Calculated properties

Task: estimate the r2SCAN+U+rVV10 result for Br$_3$Mo (P6$_3$/mcm, No. 193).
Answer: modulus of rigidity 6.2 GPa, Young's modulus 16.2 GPa, Poisson's ratio 0.31, density ρ 4.66 g/cm3, bulk modulus (K) 13.3 GPa and universal anisotropy factor A$_U$ 6.9
In the lab, it shows a density of 4.89 g/cm³ (hexagonal, 298 K).

Q: What does DFT-r2SCAN give for In$_3$Mg$_2$Zr (Cmmm, No. 65)?
A: The modulus of rigidity is 43 GPa and the Young's modulus is 107 GPa.

Task: estimate the r2SCAN+rVV10 result for F$_2$IrN$_4$ (I4$_1$/a, No. 88).
Answer: modulus of rigidity 9 GPa and Young's modulus 23 GPa

Task: estimate the r2SCAN+U result for Cr$_2$Ga$_3$La$_3$O$_{12}$ (Ia$\bar{3}$d, No. 230).
Answer: modulus of rigidity 77 GPa and Young's modulus 200 GPa

Q: What does DFT-r2SCAN give for Cr3Si (Pm-3n)?
A: The modulus of rigidity is 160 GPa and the Young's modulus is 353 GPa.
Experimentally, it has a shear modulus of 137 GPa and a Young's modulus of 342 GPa (single crystal, Voigt-Reuss mean of ultrasonic elastic constants).

Q: What does DFT-r2SCAN give for CuMn$_3$ (Pm$\bar{3}$m, No. 221)?
A: The modulus of rigidity is 48 GPa and the Young's modulus is 122 GPa.

Task: estimate the r2SCAN+rVV10 result for InS (R$\bar{3}$m, No. 166).
Answer: modulus of rigidity 17.1 GPa, Young's modulus 43.4 GPa, Poisson's ratio 0.27, density ρ 4.61 g/cm3, bulk modulus (K) 28.8 GPa and universal anisotropy factor A$_U$ 1.2
As measured, InS (orthorhombic, Pnnm) has a density of 5.2 g/cm³ (298 K).

Task: estimate the DFT-r2SCAN result for Li3Ir (Pnma).
Answer: modulus of rigidity 21 GPa and Young's modulus 55 GPa

Task: estimate the DFT-r2SCAN result for Sc3HfCu4 (R-3m).
Answer: modulus of rigidity 46.4 GPa, Young's modulus 121 GPa, Poisson's ratio 0.31, density ρ 6.98 g/cm3, bulk modulus (K) 106 GPa and universal anisotropy factor A$_U$ 0.21

Task: estimate the r2SCAN+rVV10 result for As$_2$MgSe$_4$ (R$\bar{3}$m, No. 166).
Answer: modulus of rigidity 24.7 GPa, Young's modulus 62.0 GPa, Poisson's ratio 0.25, density ρ 5.15 g/cm3, bulk modulus (K) 37.3 GPa and universal anisotropy factor A$_U$ 1.1

Task: estimate the DFT-r2SCAN result for LaPd$_2$SbSn (P4/nmm, No. 129).
Answer: modulus of rigidity 31.2 GPa, Young's modulus 84.9 GPa, Poisson's ratio 0.36, density ρ 8.68 g/cm3 and bulk modulus (K) 101 GPa

Task: estimate the DFT-r2SCAN result for NbAu2 (P6/mmm).
Answer: modulus of rigidity 69.7 GPa, Young's modulus 187 GPa, Poisson's ratio 0.34, density ρ 15.7 g/cm3, bulk modulus (K) 197 GPa and universal anisotropy factor A$_U$ 1.1